DFT results

Task: estimate the HSE06 result for tetragonal Ra<sub>2</sub>AuInO<sub>4</sub> (space group P4/mmm).
Answer: calculated bandgap energy 2.72 eV

Task: estimate the HSE06 result for hexagonal ordered Mg<sub>0.75</sub>Cd<sub>0.25</sub>O (space group P-6m2).
Answer: calculated bandgap energy 3.15 eV

Q: What does HSE06 give for orthorhombic Sr<sub>2</sub>MnAs<sub>2</sub> (space group Ibam)?
A: The calculated bandgap energy is 1.77 eV.

Task: estimate the HSE06 result for YTiPt (space group P4/nmm) (on the lattice of YScPt).
Answer: calculated bandgap energy 0.00 eV

Task: estimate the HSE06 result for triclinic Ag<sub>7</sub>MnF<sub>12</sub> (space group P-1).
Answer: calculated bandgap energy 0.39 eV

Q: What does HSE06 give for monoclinic Na<sub>2</sub>MnPd<sub>2</sub>O<sub>6</sub> (space group C2/m)?
A: The calculated bandgap energy is 1.07 eV.

Task: estimate the PBEsol result for the (100) surface of Sc4TiN4 (space group I4/m) (3.5 Å film).
Answer: calculated bandgap energy 0.00 eV

Task: estimate the r²SCAN result for Mn3FeNiSi5 (space group P212121).
Answer: calculated bandgap energy 0.00 eV

Q: What does optB88-vdW give for monoclinic SnBiTe<sub>3</sub> (space group P2<sub>1</sub>/m)?
A: The calculated bandgap energy is 0.00 eV.

Q: What does r²SCAN give for Mg2MnH7 (space group P42nm)?
A: The calculated bandgap energy is 2.35 eV.

Q: What does r²SCAN+D3(BJ) give for orthorhombic ordered CuSn<sub>0.5</sub>Ge<sub>0.5</sub>O<sub>3</sub> (space group Pmm2) (ε<sub>biax</sub> = -1.5% in the (001) plane)?
A: The calculated bandgap energy is 0.00 eV.

Task: estimate the HSE06 result for BaZn3Sn4O12 (space group Im-3).
Answer: calculated bandgap energy 2.96 eV

Q: What does rVV10 give for cotunnite (PbCl<sub>2</sub>) (space group Pnma)?
A: The calculated bandgap energy is 3.64 eV.
When it is measured, the band gap is 4.86 eV (probably a direct gap, at an unstated temperature, from optical spectra, on microcrystals embedded in NaCl).

Task: estimate the HSE06 result for trigonal CoAs<sub>2</sub>O<sub>6</sub> (space group P-31m).
Answer: calculated bandgap energy 4.00 eV

Q: What does r²SCANh give for SrAl2O4 (space group P21)?
A: The calculated bandgap energy is 5.79 eV.
In the lab, it shows an optical gap of 6.5 eV (onset of fundamental absorption in VUV spectra).

Q: What does r²SCAN give for hexagonal ZrCo<sub>6</sub>Si<sub>6</sub> (space group P6/mmm)?
A: The calculated bandgap energy is 0.00 eV.